First-principles data

We ran rMS-RPBEl on NpNi2Si2 in I4/mmm and found that its computed band gap is 0.0 eV. We ran r2SCAN on orthorhombic Cr1 Si6 V2 in C222 and found that its nearest neighbours (Si–Si) is 2.46 Å, its nearest neighbours (V–Si) is 2.47 Å and its nearest neighbours (Cr–Si) is 2.48 Å. When Ti6RuAl in C2/m is calculated with r2SCAN, the elastic constant (C46) is -7.3 GPa. When MgHg4Se2Te3 in I-4m2 is calculated with SG4, the lowest optical phonon at the zone centre (negative if imaginary) is 17.55 cm⁻¹. We ran r2SCAN on orthorhombic Au1 Br1 Cs2 F8 in Immm and found that its energy above hull is 0.0 meV/atom, its cohesive energy is 2.96 eV/atom, its density is 5.04 g/cm³ and its formation energy with spin-orbit coupling is -1.870 eV/atom. We ran r2SCAN on orthorhombic Fe2 K1 S3 in Cmcm and found that its largest spin moment within a sphere is 3.07 μB and its best other order less best altermagnet is -4.0 meV per magnetic atom. When conduction electrons in triclinic N2 O1 Zr2 in P1 is calculated with HSE06 with spin–orbit coupling, the highest power factor over relaxation time (300 K) is 3.3 ×10¹⁰ W/(m K² s), the highest power factor over relaxation time (600 K) is 9.1 ×10¹⁰ W/(m K² s) and the highest power factor over relaxation time (900 K) is 16 ×10¹⁰ W/(m K² s). When Rb2Ra2O3 in C2/m is calculated with r2SCAN+rVV10, the electron mass (at 23° from [101]) is 0.35 m_e, the electron mass (along b) is 0.48 m_e and the electron mass (at 13° from [10−1]) is 0.49 m_e. We ran r2SCAN on a random alloy of Zn0.938Pt0.062O in P63mc (remark: The cell didn't keep the structure that is given, since its atoms moved up to 1.2 Å from their sites, so its values are those of a distorted form) and found that its mixing energy is 20.5 meV/atom, its interaction parameter is 0.699 eV per shared site, its density is 6.26 g/cm³ and its volume above Vegard's law is -0.1 %. We ran r2SCAN on tetragonal Ge4 La2 Pt3 Ru1 in P-4m2 and found that its shear modulus is 61.7 GPa, its Young's modulus is 162 GPa, its Poisson ratio is 0.31, its density is 10.9 g/cm³, its hydrostatic bulk modulus is 143 GPa and its universal anisotropy index is 0.13. When RhPt2AlGa in Cmmm (1 + 1 superlattice) is calculated with revTPSS (remark: doubtful: it includes the strain energy of another functional's geometry), the energy of formation is -0.7 eV per atom. When the F_S defect in monoclinic Cu1 La1 S2 in P21/c (Wyck. 4e, frac. coords [0.09, 0.73, 0.5]) is calculated with r2SCAN with HSE06 band edges (remark: further charges may be stable), the transition level above valence band (+1/0) is 2.17 eV and the transition level below conduction band (+1/0) is 0.02 eV. When conduction electrons in orthorhombic Ag1 F5 Zr1 in Immm is calculated with r2SCAN with spin–orbit coupling, the Seebeck coefficient at 900 K (doping 1e+18 per cm³) is -692 μV/K, the Seebeck coefficient at 900 K (doping 1e+19 per cm³) is -495 μV/K, the Seebeck coefficient at 900 K (doping 1e+20 per cm³) is -311 μV/K and the Seebeck coefficient at 900 K (doping 1e+21 per cm³) is -185 μV/K. We ran r2SCAN with spin–orbit coupling on electrons in Na2GeTeO6 in P-31c and found that its highest power factor over relaxation time (300 K) is 2.8 ×10¹⁰ W/(m K² s), its highest power factor over relaxation time (600 K) is 8.2 ×10¹⁰ W/(m K² s) and its highest power factor over relaxation time (900 K) is 14 ×10¹⁰ W/(m K² s). We ran r2SCAN on hexagonal K1 O9 Si3 Ta1 in P-6c2 and found that its cohesive energy with spin-orbit coupling is 6.43 eV/atom. When orthorhombic Ca1 In1 S4 Yb1 in Pnma is calculated with r2SCAN+rVV10 shifted to the HSE06 gap, the refractive index at long wavelengths is 2.29, the electronic permittivity is 5.25, the refractive index at 589 nm is 2.85, the birefringence at long wavelengths is 0.071, the birefringence at 589 nm is 0.501 and the onset of direct absorption at 1 per μm is 2.20 eV. When B1 NaF is calculated with PBEsol, the volume is 12 Å³ per atom. Measurements on it find a volume of 12.49 Å³/atom (341 K, diffraction). When the 121Sb Mössbauer spectrum of Ba2BiSbSe5 in Cmc21 is calculated with r2SCAN+rVV10, the isomer shift against InSb (Sb) is -6.99 mm/s, the quadrupole coupling (Sb) is 3.49 mm/s and the field gradient Vzz (Sb) is -7.97 ×10²¹ V/m². When orthorhombic Al1 Mn1 Si2 in Pnma is calculated with r2SCAN, the largest atomic moment is 1.25 μB, the magnetisation is 0.00 T, the size of the spin polarisation at Fermi level is 0.00 % and the lead of parallel spins over the best other order is -11 meV per magnetic atom. We ran r2SCAN on monoclinic Ni2 Si1 Y2 in C2/c and found that its shear modulus is 38.3 GPa, its Young's modulus is 102 GPa, its Poisson ratio is 0.34, its density is 6.05 g/cm³, its hydrostatic bulk modulus is 104 GPa and its universal anisotropy index is 0.46. We ran r2SCAN on cubic Ga16 Pt7 Ti6 in Fm-3m and found that its electrons per atom (filled shells, Ga 4p) is 2.3 and its band centre from the Fermi level (filled shells, Ga 4p) is -4.49 eV. We ran PBEsol+D3(BJ)+SOC on tetragonal S2 Si1 in I4/mcm (in the unit cell of SiSe2) and found that its computed band gap is 3.0 eV. When orthorhombic C3 Si2 Zr1 in Imm2 (+3% axial strain along [010] at fixed cross-section) is calculated with PBEsol (remark: without LO-TO splitting), the top optical phonon is 761 cm⁻¹. When interstitial O in rock-salt SrO in Fm-3m is calculated with r2SCAN with HSE06 band edges, the emission width at 300 K (hole capture at charge -2) is 0.67 eV. We ran r2SCAN+rVV10 on triclinic CaCl2·4H2O in P-1 and found that its energy of formation is -1.4 eV per atom. As measured, CaCl2·4H2O (P-1) has a formation enthalpy of -480.2 kcal/mol for CaCl2(H2O)4 (single crystal, 298 K). When LaAu2Li2 in I4/mmm (+1.6% biaxial strain in the (001) plane) is calculated with PBEsol, the computed band gap is 0.0 eV. When orthorhombic Cs1 H1 O1 in Cmc21 ((001)-plane biaxial strain: +1.5%) is calculated with r2SCAN+D3(BJ), the lowest optical phonon at the zone centre (negative if imaginary) is 52.68 cm⁻¹, the mean electronic relative permittivity is 2.788 and the long-wavelength refractive index (mean over directions) is 1.670. We ran r2SCAN+U+rVV10 on monoclinic O7 Tl2 W2 in P21/c and found that its computed band gap is 2.2 eV. We ran PBEsol on hexagonal Ag2 As1 P1 Sr2 in P-6m2 (at 2 gigapascals) and found that its lowest optical phonon at the zone centre (negative if imaginary) is 57.03 cm⁻¹. When the 189Os Mössbauer spectrum of OsSbS in P21/c is calculated with r2SCAN, the isomer shift against a source of ¹⁸⁹Ir (Os) is 0.82 mm/s. When orthorhombic As1 In2 P1 in Pca21 is calculated with r2SCAN+rVV10, the energy of formation is -0.2 eV per atom. When the monoclinic Fe1 Pd1 Sb4 (001) surface in P21/c (d_slab = 12.8 Å) is calculated with r2SCAN, the work function is 4.2 eV.